{"formula": "F12 Mg1 Tl2 V3", "sg": "C2/m", "xc": "HSE06", "size of the largest magnetic moment inside any vanadium atomic sphere [μB]": 1.90}
{"formula": "Ce1 Rb2 Sr1 Te4", "sg": "P2/m", "xc": "HSE06", "calculated minimum direct energy gap [eV]": 1.41, "calculated E_g^SOC [eV]": 0.89, "calculated SOC-corrected minimum direct gap [eV]": 1.13}
{"formula": "C₄H₆CuO₆", "sg": "P2₁/c", "xc": "r2SCAN+rVV10", "effective electron mass in the b direction [m_0]": 12, "electron effective mass m* along a direction tilted 16° from the reciprocal axis a* [m_0]": 19, "electron effective mass m_e* at 16° from c [m_0]": 42}
{"formula": "C₉H₇NO₄Zn", "sg": "C2/c", "xc": "r2SCAN+rVV10", "remark": "without LO-TO splitting", "highest phonon wavenumber at q = 0 (without LO–TO splitting) [cm^-1]": 3182}
{"formula": "Rb2Au3Tl", "sg": "Pmma", "xc": "r2SCAN", "EFG V_zz (Tl) [×10²¹ V/m²]": 20.4, "asymmetry parameter of the electric field gradient at Tl": 0.03}
{"formula": "B20 nickel monosilicide", "sg": "P2₁3", "case": "+2.4% axial strain along [001] at fixed cross-section", "xc": "PBEsol", "minimum optical phonon frequency ω_min at the Γ point (imaginary modes negative) [cm^-1]": 98.32}
{"formula": "Sc1 Zn2 Zr1", "sg": "Cmcm", "xc": "PBEsol", "average volume per atom [Å³/atom]": 18}
{"formula": "AlGaN₂(0001)/Ni₃Sn₄ interface", "xc": "r2SCAN", "interfacial energy [J m-2]": 1.47}
{"formula": "Cu4 Ga3 Ge1 Y2", "sg": "P-4m2", "xc": "r2SCAN", "mean net atomic charge of Y from Bader analysis [e]": 1.73, "mean net atomic charge of Cu from Bader analysis [e]": -0.54, "mean net atomic charge of Ga from Bader analysis [e]": -0.28, "mean net atomic charge of Ge from Bader analysis [e]": -0.46}
{"formula": "C14 Laves phase TbRe₂", "xc": "r2SCAN", "Re–Re nearest-neighbor distance [Å]": 2.64, "Tb–Re nearest-neighbor distance [Å]": 3.14}
{"formula": "Ag2 Ce1 K2 Se4", "sg": "C2/m", "xc": "r2SCAN+SOC", "VB spin splitting [meV]": 0.00, "VB spin-splitting coefficient α [eV Å]": 0.00, "conduction band spin-splitting energy [meV]": 0.00, "coefficient α of the linear-in-k spin splitting in the conduction band [eV Å]": 0.00}
{"formula": "La1 Ni1 Sb1", "sg": "I4₁md", "xc": "r2SCAN", "color coordinate L*": 70, "redness (a*)": 1, "CIE b*": 7, "CIELAB chroma C*": 7}
{"formula": "Bi1 La1 Se4 Tl2", "sg": "P2/m", "xc": "r2SCAN+rVV10 shifted to the HSE06 gap", "zero-frequency electronic refractive index": 3.26, "high-frequency relative permittivity": 10.6, "refractive index at 589 nm": 4.05, "zero-frequency electronic birefringence Δn(0)": 0.088, "birefringence (λ = 589 nm)": 0.254, "absorption threshold for vertical transitions at α = 1 μm⁻¹ [eV]": 1.66}
{"formula": "La2Au3Zn4Al", "sg": "P-4m2", "xc": "r2SCAN", "optical absorption per unit volume of a small spherical particle in water between 400 and 700 nm [μm²/μm³]": 24, "optical absorption per unit volume of a small spherical particle in water between 700 and 1350 nm [μm²/μm³]": 5.0}
{"formula": "half-Heusler ScPtBi", "xc": "r2SCAN+rVV10", "energy width of the hyperbolic regime [eV]": 0.00, "C*": 3, "CIE 1976 lightness (L*)": 75.5, "CIE a*": 2, "b*": -3, "flat-surface solar absorptance [%]": 54}
{"formula": "CH₃N₅OZn", "sg": "Pbcm", "xc": "r2SCAN+rVV10", "calculated band-gap energy [eV]": 3.8}
{"formula": "a-Al–Hf–O (25 at.% Al, 12.5 at.% Hf and 62.5 at.% O)", "case": "Nb_Hf", "xc": "HSE06", "remark": "this method missed its lab check; a learned potential made the glass; often inside a band", "standard deviation of the vertical 0 → -1 trap level above the valence band edge, taken over sites [eV]": 0.29}
{"formula": "Ba2 O15 P5 Rb1", "sg": "Pc", "xc": "revPBE+D3", "average volume per atom [Å³/atom]": 15, "expt.": "volume 14.94 Å³/atom (173 K, diffraction)"}
{"formula": "C3 Mo2 Nb3 Ti1", "sg": "R3", "xc": "r2SCAN", "calculated band-gap energy [eV]": 0.0}
{"formula": "Br4 Fr1 K3", "sg": "Cmmm", "xc": "r2SCAN", "remark": "without LO-TO splitting", "highest phonon wavenumber at q = 0 (without LO–TO splitting) [cm^-1]": 132}
{"formula": "Cu10 S13 Te4", "sg": "Cm", "case": "Cuᵢ", "xc": "r2SCAN with HSE06 band edges", "zero-phonon line for hole capture in charge state 0 [eV]": 0.98, "Franck-Condon shift d_FC for capture of a hole by a center of charge 0 [eV]": 0.32, "average vibrational quantum for hole capture by a center of charge 0 [meV]": 11, "lower bound on the electron–phonon coupling strength (Huang–Rhys S) for hole capture at defect charge 0": 28.4, "classical barrier ΔE_b for non-radiative hole capture in the 0 charge state [eV]": 0.35, "vertical emission energy for radiative hole capture by the 0 state [eV]": 0.67}
{"formula": "Bi2 Ni1 O8 Ru1", "sg": "Cmmm", "xc": "HSE06", "size of the largest magnetic moment inside any nickel atomic sphere [μB]": 1.68, "size of the largest magnetic moment inside any ruthenium atomic sphere [μB]": 1.23}
{"formula": "As1 K1 Mn2 Te1", "sg": "I4mm", "case": "double counting: following, kelvin: 600", "xc": "r2SCAN+DMFT at 600 K, paramagnetic", "PM-state E_gap (DMFT) [eV]": 2.0, "largest long-lived local moment along one axis in paramagnetic DMFT [μB]": 4.63, "largest equal-time local moment along one axis in DMFT [μB]": 4.67}
{"formula": "Hf2Ge", "sg": "I4/mcm", "case": "Cr substituting for Hf, 1 in 16", "xc": "PBEsol+DMFT", "largest lasting magnetic moment of any d shell in the paramagnetic regime [μB]": 1.809, "max. instantaneous d moment [μB]": 2.850}
{"formula": "Ca1 Mg1 Sr2", "sg": "P4mm", "xc": "r2SCAN", "Ca–Mg nearest-neighbor distance [Å]": 3.44, "Sr–Mg nearest-neighbor distance [Å]": 3.66, "Sr–Ca nearest-neighbor distance [Å]": 3.98}
{"formula": "C₁₄H₂₃NO₂", "sg": "P-1", "xc": "r2SCAN+rVV10", "hull distance [meV per atom]": 92, "cohesive energy [eV per atom]": 4.54, "crystal density [g/cm^3]": 1.37}
{"formula": "Mn1 S8 Zr4", "sg": "R-3m", "xc": "r2SCAN", "average Bader volume of Mn [Å3]": 11.5, "average Bader volume of Zr [Å3]": 12.7, "average Bader volume of S [Å3]": 27.1}
{"formula": "Co2 Lu3 Zn1", "sg": "P4/mmm", "xc": "r2SCAN", "average volume per atom [Å³/atom]": 19}
{"formula": "As1 S2", "sg": "C2", "case": "temp. 300 K", "xc": "r2SCAN+rVV10", "median group speed of heat-carrying modes in the direction of best heat conduction [km/s]": 1.8, "median phonon scattering time for heat-carrying modes in the direction of best heat conduction [ps]": 6.5}
{"formula": "amorphous Ti76Zn17Ta7 oxide", "xc": "r2SCAN", "remark": "a learned potential made the glass", "ε_s": 31.343}
{"formula": "Bi1 Np1 Rb2 S4", "sg": "P2/m", "xc": "r2SCAN+rVV10", "valence-band separation E_v1 − E_v2 within the VBM spin channel [eV]": 0.03}
{"formula": "Ba1 Mo2 O12 P3", "sg": "Cc", "xc": "r2SCAN+U", "net magnetization [μ_B/atom]": 0.0}